Simulation summary

When Cu8Au4Ge in Pmm2 is calculated with DFT-r2SCAN, the unscreened plasma energy of free electrons is 5.71 eV, the least unscreened plasma energy over polarisations is 5.33 eV, the plasmonic quality −ε1/ε2 at 633 nm is 1.3, the sunlight absorbed by an opaque piece is 22 %, the daylight through a 10 nm film is 32 % and the width of hyperbolic range is 0.00 eV. When the point defect Al_Si in orthorhombic Mg2GeSiN4 in Pmn21, No. 31 is calculated with r²SCAN with HSE06 band edges (remark: further charges may be stable), the zero phonon line (electron capture at charge 0) is 2.95 eV, the relaxation energy (electron capture at charge 0) is 0.61 eV, the mean phonon energy (electron capture at charge 0) is 68 meV, the lower bound on the Huang Rhys factor (electron capture at charge 0) is 9.0, the classical barrier to nonradiative capture (electron capture at charge 0) is 2.26 eV and the emission peak if radiative (electron capture at charge 0) is 2.34 eV. When Be2C3 in Pnnm is calculated with MACE-MPA-0+D3(BJ) (machine-learned potential) (remark: doubtful: it relaxed to a cell whose proportions differ from the given one's by over 8%), the formation energy is 0.4 eV/atom. We ran r²SCAN+rVV10 with HSE06 band edges on I4/mmm MoSi2 (001) deposited on I4mm BaSrTi2O6 (100) [perovskite (110)] (remark: this method failed a lab check: a barrier's change between two metals on one substrate) and found that its electron barrier is 0.08 eV and its hole barrier is 3.23 eV. We ran DFT-r2SCAN on tetragonal WRhPt2 in I-4m2, No. 119 and found that its nearest neighbours (Rh–Pt) is 2.76 Å and its nearest neighbours (W–Pt) is 2.76 Å. When MgCd2Se2Te in Imm2 is calculated with DFT-r2SCAN, the mean electronic relative permittivity is 5.896 and the long-wavelength refractive index (mean over directions) is 2.428. We ran DFT-r2SCAN on tetragonal NaRuO2F2 in P-421c, No. 114 and found that its largest altermagnetic splitting is 0.41 eV, its mean altermagnetic splitting is 0.137 eV and its lead of the best altermagnetic order over the best other is 0.0 meV per magnetic atom. We ran DFT-r2SCAN on rhombohedral Ca4PtAg2 in R-3m, No. 166 and found that its unscreened plasma energy of free electrons is 3.47 eV, its least unscreened plasma energy over polarisations is 3.26 eV, its lowest plasmon is 9.99 eV, its plasmonic quality −ε1/ε2 at 633 nm is 0.91, its sunlight absorbed by an opaque piece is 33 % and its daylight through a 10 nm film is 50 %. When p-type transport in hexagonal potassium tetrasilicate in P63/m, No. 176 is calculated with HSE06 with spin–orbit coupling, the Seebeck coefficient at 900 K (doping 1e+18 per cm³) is 797 μV/K, the Seebeck coefficient at 900 K (doping 1e+19 per cm³) is 599 μV/K, the Seebeck coefficient at 900 K (doping 1e+20 per cm³) is 400 μV/K and the Seebeck coefficient at 900 K (doping 1e+21 per cm³) is 202 μV/K. We ran DFT-r2SCAN on monoclinic Ca2RuSn2 in C2/m, No. 12 and found that its electrons per atom (filled shells, Ru 4d) is 7.7, its band centre from the Fermi level (filled shells, Ru 4d) is -1.70 eV, its electrons per atom (filled shells, Sn 5s) is 1.6, its band centre from the Fermi level (filled shells, Sn 5s) is -7.41 eV, its electrons per atom (filled shells, Sn 5p) is 3.3 and its band centre from the Fermi level (filled shells, Sn 5p) is -2.26 eV. We ran HISS on a (100) slab of tetragonal TlHBr2 in I4/mcm, No. 140 (14.7 Å thick layer) (remark: doubtful: it includes the strain energy of another functional's geometry) and found that its surface energy is 0.0 J/m2. We ran HISS on a (100) slab of tetragonal RuNbO4 in P-421m, No. 113 (9.6 Å thick layer) (remark: doubtful) and found that its surface electron affinity is 6.3 eV. We ran DFT-PBEsol on Nb3Co2Al3 in P-62m and found that its magnetic moment is 0.2 μB/atom. When triclinic C28H20Cl6FeN4 in P-1, No. 2 is calculated with r²SCAN+rVV10, the gap slope with pressure is -24.7 meV/GPa, the computed gap slope with log volume is 0.30 eV, the computed least direct gap slope with log volume is 0.23 eV and the hydrostatic bulk modulus is 12.3 GPa. When tetragonal AgBi4F13 in I-4, No. 82 is calculated with DFT-r2SCAN, the largest longitudinal e is 0.79 C/m², the largest longitudinal d is 14.6 pC/N, the largest shear d is 30.2 pC/N, the size of hydrostatic d is 0.0 pC/N, the largest longitudinal g is 51.1 mV m/N and the largest thickness coupling k2 is 2.5 %. When triclinic HgZn2In2I6 in P-1, No. 2 is calculated with r²SCAN+rVV10, the energy above hull is 41 meV/atom, the cohesive energy is 2.16 eV/atom, the density is 5.42 g/cm³ and the formation energy with spin-orbit coupling is -0.495 eV/atom. In experiments on Li2B4O7 (I41cd), the formation enthalpy is -2.703 eV/atom (298.15 K, National Bureau of Standards selected thermochemical value). When tetragonal lithium tetraborate in I41cd, No. 110 is calculated with DFT-HSE06, the formation energy is -2.5 eV/atom. When the HfGe2/AlGaAs2 (110) interface is calculated with DFT-r2SCAN, the interface energy is 0.74 J/m². We ran r²SCAN with spin–orbit coupling on monoclinic Hg2Ge2As3P in C2, No. 5 (remark: The undoped crystal's own electrons and holes change the coefficient by 10 μV/K or more up to 10¹⁹ per cm³ at 300 K, up to 10¹⁹ at 600 K and up to 10²⁰ at 900 K, and the second set's often at heavier doping and lower temperature too. Those values, of which some even have their sign reversed, hang on the gap, and on giving electrons and holes the same relaxation time. r2SCAN usually makes a gap too narrow. HSE06 gives these bands a gap of 0.04 eV) and found that its undoped Seebeck coefficient (300 K) is -46 μV/K, its undoped Seebeck coefficient (600 K) is -36 μV/K and its undoped Seebeck coefficient (900 K) is -42 μV/K. We ran r²SCAN, for the best-conducting or the mean polarisation on triclinic Mo8O15N in P1, No. 1 (wavelength: 555, thickness: 200) (remark: above a zero of ε1 at 0.61 eV that is too damped to count) and found that its energy of the lowest plasmon for the best-conducting or the mean polarisation is 11.36 eV. When monoclinic ZnTiNb2O8 in C2/c, No. 15 (temperature: 300, grain: 20, mass of: Zn, mass: 24.3) is calculated with Boltzmann equation in the hybrid HSE06, with Zn's mass set to 24.3, the share of the lattice thermal conductivity that is tunnelling between modes at 300 K by the Boltzmann equation in HSE06, with one element's mass changed is 18.57 %, the share of the heat-carrying phonons' scattering that is by four-phonon collisions at 300 K by the Boltzmann equation in HSE06, with one element's mass changed is 7.1 %, the free path beyond which half of the heat is carried at 300 K by the Boltzmann equation in HSE06, with one element's mass changed is 22.8 nm, the lattice thermal conductivity along a at 300 K by the Boltzmann equation in HSE06, with one element's mass changed is 4.27 W/(m K), the lattice thermal conductivity along b at 300 K by the Boltzmann equation in HSE06, with one element's mass changed is 2.77 W/(m K) and the lattice thermal conductivity along c at 300 K by the Boltzmann equation in HSE06, with one element's mass changed is 5.04 W/(m K). When tetragonal Ni2AgZn9 in P4/mmm, No. 123 is calculated with DFT-r2SCAN, the resistivity times mean free path along worst axis is 9.70 ×10⁻¹⁶ Ω m². When tetragonal NbVO5 in P4/nmm, No. 129 is calculated with CHGNet 0.3.0 (machine-learned potential), the lowest optical phonon at the zone centre (negative if imaginary) is 39.13 cm⁻¹. When RbNa2TlBr6 in R3 is calculated with DFT-HSE06, the computed band gap is 2.7 eV.